Benchmark for chalcopyrite ZnSnAs2 (I-42d)

### Band gap
| source | value | notes |
|---|---|---|
| AM05 | 0.00 eV | calculated |
| DFT (r2SCAN) | 0.33 eV | calculated |
| SCAN | 0.11 eV | calculated |
| mBJ | 0.78 eV | calculated |
| r2SCANh | 0.81 eV | calculated |
| r2SCANh, on the r2SCAN+rVV10 structure | 0.84 eV | calculated |
| DFT (LDA) | 0.00 eV | calculated |
| rev-vdW-DF2 | 0.00 eV | calculated |
| DFT-PBE | 0.00 eV | calculated |
| CAM-B3LYP, on the r2SCAN+rVV10 structure | 2.85 eV | calculated |
| LAK, on the r2SCAN+rVV10 structure | 0.78 eV | calculated |
| DFT-PBEsol | 0.00 eV | calculated |
| r2SCAN0, on the r2SCAN+rVV10 structure | 1.55 eV | calculated |
| HSE06+D3 | 0.91 eV | calculated |
| lab | 0.7 eV | polycrystal, thermal gap from Arrhenius slope of high-temperature conductivity |
| lab | 0.59 eV | single crystal |

### Volume
| source | value | notes |
|---|---|---|
| PBE0 | 25.42 Å³/atom | calculated |
| PBE+D3(BJ) | 25.57 Å³/atom | calculated |
| DFT-PBE | 26.28 Å³/atom | calculated |
| r2SCAN+D3(BJ) | 24.88 Å³/atom | calculated |
| PBEsol+D3(BJ)+U | 24 Å³/atom | calculated |
| r2SCAN+D3 | 24.88 Å³/atom | calculated |
| PET-OMat-S (machine-learned potential) | 26.34 Å³/atom | calculated |
| hybrid DFT (HSE06) | 25.5 Å³/atom | calculated |
| HSEsol | 24.74 Å³/atom | calculated |
| DFT (LDA) | 24.29 Å³/atom | calculated |
| MACE-MPA-0 (machine-learned potential) | 26.21 Å³/atom | calculated |
| DFT (r2SCAN) | 25.29 Å³/atom | calculated |
| PBE+D3 | 25.22 Å³/atom | calculated |
| HISS | 25 Å³/atom | calculated |
| lab | 25.04 Å³/atom | diffraction |

### Lattice thermal conductivity at 300 K
| source | value | notes |
|---|---|---|
| DFT-PBEsol | 15.24 W/(m K) | calculated |
| r2SCAN+rVV10 | 18 W/(m K) | calculated |
| PET-OMat-S (machine-learned potential) | 12.45 W/(m K) | calculated |
| Boltzmann equation in r2SCAN | 17.36 W/(m K) | calculated |
| PET-OMat-S+D3(BJ) (machine-learned potential) | 14.05 W/(m K) | calculated |
| Boltzmann equation in r2SCAN+rVV10 | 18.02 W/(m K) | calculated |
| DFT (r2SCAN) | 17.17 W/(m K) | calculated |
| lab | 15 W/(m K) | thermal conductivity, chalcopyrite, 300 K |
| lab | 7.4 W/(m K) | thermal conductivity, 298 K |
| lab | 5.6 W/(m K) | thermal conductivity, polycrystal, 300 K, flash thermal diffusivity |